Calculated properties

Pnma GeSe(100) on Fm-3m BaO(100)
functional: r²SCAN+rVV10 with HSE06 band edges
VBO (GeSe relative to BaO): 0.769 eV
CBO (GeSe relative to BaO): -1.13 eV

Ca1 Pt4 Sb3 Sr2 (space group P4̄m2, no. 115)
functional: r²SCAN
ε_1 at 633 nm: -0.95
imaginary relative permittivity (2nk) at 633 nm: 10

monolayer HfSe2 on Bi(0001)
functional: r²SCAN+rVV10 with HSE06 band edges
remark: this method failed a lab check: a barrier's change between two contacts, against spectra
n-type barrier height: 0.191 eV
p-type barrier height: 0.946 eV

Ag1 Ba8 N2(0 0 1) surface (space group C2/m, no. 12), outermost layer half a plane of Ag, subsurface 3 Ba
functional: r²SCAN+rVV10
displacement of surface silver atoms away from the middle of the slab: 0.18 Å

Bi1 In2 Ni1 Sn1 (space group P3m1, no. 156)
functional: WC
calculated bandgap: 0.0 eV

nickel monoboride (space group P6₃/mmc, no. 194)
functional: revTPSS
volume: 8 Å3/atom
measured: NiB (Cmcm): volume 8.02 Å³/atom (diffraction)

SmYBr3 (space group C2/m)
functional: HSE
remark: 4f levels left out
calculated bandgap: 1.1 eV

Al5 Li1 Se8 (space group P4̄2m, no. 111)
functional: r²SCAN+rVV10
calculated bandgap: 2.2 eV

Ga4 Hf1 Sb4 Sc3 (space group I4mm, no. 107), lattice fixed to that of HfTi₃Ga₄Sb₄
functional: r²SCAN
remark: without LO-TO splitting
top zone-centre optical mode: 319 cm⁻¹

Ca2HfIr4Ge3 (space group P-4m2)
functional: r²SCAN
zz component of the Ca electric-field-gradient tensor in its principal axis system: 0.50 ×10²¹ V/m²
η_Q(Ca): 0.49
absolute value of the nuclear quadrupole coupling constant of calcium: 0.489 MHz
highest ν_NQR(Ca): 0.102 MHz
η_Q(Hf): 0.00

Co3Ni3Pt (space group P63/m)
functional: r²SCAN+SOC
spin magnetization μ₀M: 1.23 T

La1 Mn2 Si4 Y1 (space group Pm, no. 6)
functional: r²SCAN
11 component of the elastic stiffness tensor in Voigt notation: 198 GPa
12 component of the elastic stiffness tensor in Voigt notation: 45.9 GPa
13 component of the elastic stiffness tensor in Voigt notation: 39.6 GPa
22 component of the elastic stiffness tensor in Voigt notation: 169 GPa
23 component of the elastic stiffness tensor in Voigt notation: 57.7 GPa
33 component of the elastic stiffness tensor in Voigt notation: 165 GPa

Nb1 Pt1 Ta2 (space group P4/mmm, no. 123)
functional: HSE
formation energy per atom: -0.4 eV per atom

amorphous hafnium lanthanum silicon oxynitride (La/(Hf+La+Si) = 0.23, Si/(Hf+La+Si) = 0.07, N/(N+O) = 0.43)
functional: r²SCAN+rVV10
remark: a learned potential made the glass; this method failed its lab check; its conductivities tend to be low
Allen–Feldman κ at 600 K: 0.844 W/(m K)

F6 Pd1 Zn1 (space group R3̄, no. 148)
functional: r²SCAN
electron DOS mass m_de: 9.1 m0
N_c at 300 K: 6.9e+20 per cm³
E_CB2 − E_CB1: 0.30 eV
m_h*: 3.6 m0
density-of-states mass m_d* for holes: 7.6 m0
N_v at 300 K: 5.3e+20 per cm³

cubic BaF₂ (111)/hexagonal MgTe (101̄0) heterojunction
functional: r²SCAN+rVV10 with HSE06 band edges
VBO (BaF₂ relative to MgTe): -3.91 eV
CBO (BaF₂ relative to MgTe): 1.82 eV

K2 Pa1 Se6 Sm2 (space group C2/m, no. 12)
functional: r²SCAN+rVV10 shifted to the HSE06 gap
refractive index in the long-wavelength limit: 2.20
electronic dielectric constant: 4.86
real part of the complex refractive index at 589 nm: 2.44
long-wavelength refractive-index anisotropy: 0.191
Δn at 589 nm: 0.406
absorption threshold for vertical transitions at α = 1 μm⁻¹: 2.08 eV

Li2Ga2Se3S (space group Fmm2)
functional: PET-MAD-S 1.6 (machine-learned potential)
remark: without LO-TO splitting
top zone-centre optical mode: 360 cm⁻¹

Be1 Na2 S4 Si1 (space group I4̄, no. 82)
functional: r²SCAN
zz component of the Be electric-field-gradient tensor in its principal axis system: 0.163 ×10²¹ V/m²
η_Q(Be): 0.00
absolute value of the nuclear quadrupole coupling constant of beryllium: 0.209 MHz
highest ν_NQR(Be): 0.104 MHz
zz component of the Si electric-field-gradient tensor in its principal axis system: 1.13 ×10²¹ V/m²
η_Q(Si): 0.00

O4 Sc2 Zn1 (space group R3m, no. 160), at 8 GPa
functional: r²SCAN+D3(BJ)
volume: 12 Å3/atom

F4 Nb3 O5 (space group P1, no. 1)
functional: r²SCAN+rVV10
remark: the magnetic order is undecided
maximum on-site magnetic moment: 0.05 μ_B
magnetic polarization J: 0.02 T
absolute spin polarisation at the Fermi level: 8 %
lowest energy among non-FM spin configurations, referenced to FM: 0.0 meV per magnetic atom

P42/mnm MgF2(101) on P42/mnm GeO2(101), fit 2
functional: r²SCAN+rVV10 with HSE06 band edges
VBO (MgF₂ relative to GeO₂): -3.08 eV
CBO (MgF₂ relative to GeO₂): 2.80 eV

ordered Cs₀.₅Rb₀.₅Au (space group R3̄m, no. 166)
functional: r²SCAN
calculated bandgap: 2.4 eV

Ge (110)–NbS interface
functional: r²SCAN
areal energy density of the interface: 0.38 J/m²